compound; space group; case; functional; remark; result; observed
aluminum arsenite (AlAsO3); R-3, No. 148; -; r²SCAN+rVV10; -; "mean Al Bader volume 3.1 Å³; mean As Bader volume 18.0 Å³; mean O Bader volume 13.3 Å³"; -
FeC6H2O4N2·2H2O; P-1; -; r²SCAN+rVV10; -; mean atomic volume 9.1 Å³ per atom; volume = 9.85 Å³/atom (293 K, diffraction)
Pd8Rh; I4/mmm, No. 139; biaxial ε∥ = +0.75%, (001) plane; GFN1-xTB (tight binding); -; mean atomic volume 15.7 Å³ per atom; -
BaK2Te; I4/mmm, No. 139; -; r²SCAN+rVV10; -; "volumetric mass density 2.40 g/cm³; ΔE vs. competing phases 51 meV/atom; cohesive energy 2.65 eV per atom; D(EF) 0.55 per eV per atom"; -
ruthenium (Ru); P63/mmc, No. 194; (10-10) slab, Ru-terminated, with 2 Ru beneath; r²SCAN; -; WF 4.82 eV; Ru (hcp, P63/mmc): work function = 5.14 eV (single crystal, (10-10) face)
SnPd2Mg; I4/mmm, No. 139; -; r²SCAN; -; compression modulus 125 GPa; -
Ta2.875Ru0.125N5; Cmcm; random alloy; r²SCAN; -; E_form -1.18 eV per atom; -
Pd2YO4; I41/a, No. 88; -; r²SCAN; -; "mean Y Bader volume 11.8 Å³; mean Pd Bader volume 13.4 Å³; mean O Bader volume 11.0 Å³"; -
TiRh4Zn2Ge; P4/mmm; -; PET-MAD-S 1.6 (machine-learned potential); -; lowest Γ-point phonon frequency excluding acoustic modes (imaginary reported as negative) 112.7 cm-1; -
MoTi2Mg; P4/mmm, No. 123; -; N12; -; mean atomic volume 17.3 Å³ per atom; -
Ti4SrBa3O10; I4/mmm, No. 139; -; MACE-MPA-0 (machine-learned potential); -; E_form -2.97 eV per atom; -
AlBiSr2S5; Cmc21, No. 36; -; r²SCAN; without LO-TO splitting; maximum zone-center phonon frequency (no LO-TO splitting) 498 cm-1; -
hexagonal GdInO3(11-20)/cubic GaAs(110) junction; -; -; r²SCAN+rVV10 with HSE06 band edges; 4f levels left out; "valence band offset (GdInO3 relative to GaAs) -2.54 eV; conduction band offset (GdInO3 relative to GaAs) -0.303 eV"; -
Ga4In2P3Sb3; P3m1, No. 156; -; PET-OMAD-S (machine-learned potential); without LO-TO splitting; maximum zone-center phonon frequency (no LO-TO splitting) 347 cm-1; -
CaSr2PN; P4/mmm, No. 123; hole transport; r²SCAN with spin–orbit coupling; The undoped crystal's own electrons and holes change the coefficient by 10 μV/K or more up to 10¹⁹ per cm³ at 900 K, and the second set's often at heavier doping and lower temperature too. Those values hang on the gap, and on giving electrons and holes the same relaxation time. r2SCAN usually makes a gap too narrow. HSE06 gives these bands a gap of 1.06 eV; maximum PF/τ at 600 K with a Seebeck coefficient of at least 100 μV/K in magnitude 19 ×10¹⁰ W/(m K² s); -
baddeleyite (zirconia); -; Ge–O defect pair (Ge_Zr–O_i); HSE; shallow levels aren't counted; "q_max (most positive stable charge) 2 e; most negative thermodynamically stable charge state -4 e"; -
orthorhombic GaScSr2O5; -; hole transport; r²SCAN with spin–orbit coupling; -; "absolute Seebeck coefficient S(T = 900 K) at doping level N = 1e+18 cm⁻³ 729 μV K⁻¹; absolute Seebeck coefficient S(T = 900 K) at doping level N = 1e+19 cm⁻³ 531 μV K⁻¹; absolute Seebeck coefficient S(T = 900 K) at doping level N = 1e+20 cm⁻³ 335 μV K⁻¹; absolute Seebeck coefficient S(T = 900 K) at doping level N = 1e+21 cm⁻³ 155 μV K⁻¹"; -
IO3; P-1; -; HSE; -; "ion-clamped dielectric constant 4.47; refr. index 2.11; Δn 0.589; sub-gap reflectivity R 0.128; electronic polarisability 6.86 Å³ per formula unit"; -
InGeO; P42/mcm; -; r²SCAN+rVV10; -; magnetization M 0.00 μ_B/atom; -
CaAgN; P42/mmc; -; r²SCANh; -; calculated band gap Eg 1.16 eV; -
CuIrRhNb; F-43m, No. 216; -; r²SCAN; -; DOS at the Fermi level 0.18 per eV per atom; -
ordered NiGe0.5Si0.5; P21/m, No. 11; isolated Sn solute atom; r²SCAN; "it replaces Ge; with a chemical potential of 0.0 eV for the replaced atom"; solution enthalpy referenced to the pure solute element 0.60 eV; -
Sr3Ni2H9; I4/mmm; -; r²SCAN; the crystal is unstable; ΔE for H2 release -2.07 eV per molecule; -
Al2InYN4; C2/m, No. 12; -; PET-OMat-S (machine-learned potential); -; E_form -0.86 eV per atom; -
ZnCd2CaSe4; R3m, No. 160; -; DSH+SOC; -; calculated band gap Eg 2.20 eV; -
Pt2FeCo; I-4m2, No. 119; -; HSE; not the ground state; magnetization M 0.28 μ_B/atom; -
Zn3In2O6; P21/m; -; r²SCAN; -; "me* (DOS) 0.20 m_0; effective density of states in the conduction band at 300 K 2.3e+18 per cm³; energy difference between the first and second conduction bands 1.45 eV; hole effective mass mp* 2.1 m_0; hole density-of-states effective mass 4.0 m_0; Nv at 300 K 2e+20 per cm³"; -
Ga5InSb6; R3, No. 146; -; r²SCAN; -; calculated Eg (direct) 0.165 eV; -
Ag4MgBa2Ge3; P-4m2, No. 115; -; r²SCAN; -; "electric field gradient Vzz at Ba 3.57 ×10²¹ V/m²; EFG asymmetry parameter η at the Ba site 0.77; abs(CQ) for Ba 20.4 MHz; max. NQR freq. (Ba) 11.2 MHz; electric field gradient Vzz at Mg 1.23 ×10²¹ V/m²; EFG asymmetry parameter η at the Mg site 0.00"; -
NaCl-type calcium telluride; -; -; RPBE; -; calculated band gap Eg 1.76 eV; optical gap = 4.1 eV
BaNbO2N; P4mm; electrons; r²SCAN with spin–orbit coupling; -; "absolute Seebeck coefficient S(T = 900 K) at doping level N = 1e+18 cm⁻³ -646 μV K⁻¹; absolute Seebeck coefficient S(T = 900 K) at doping level N = 1e+19 cm⁻³ -448 μV K⁻¹; absolute Seebeck coefficient S(T = 900 K) at doping level N = 1e+20 cm⁻³ -253 μV K⁻¹; absolute Seebeck coefficient S(T = 900 K) at doping level N = 1e+21 cm⁻³ -76 μV K⁻¹"; -
Sr2NiWO6; I4/m; (001) surface, ending in half a plane of Sr2O2 over NiWO4, from the bulk band edges; HSE; -; surface electron affinity 0.21 eV; -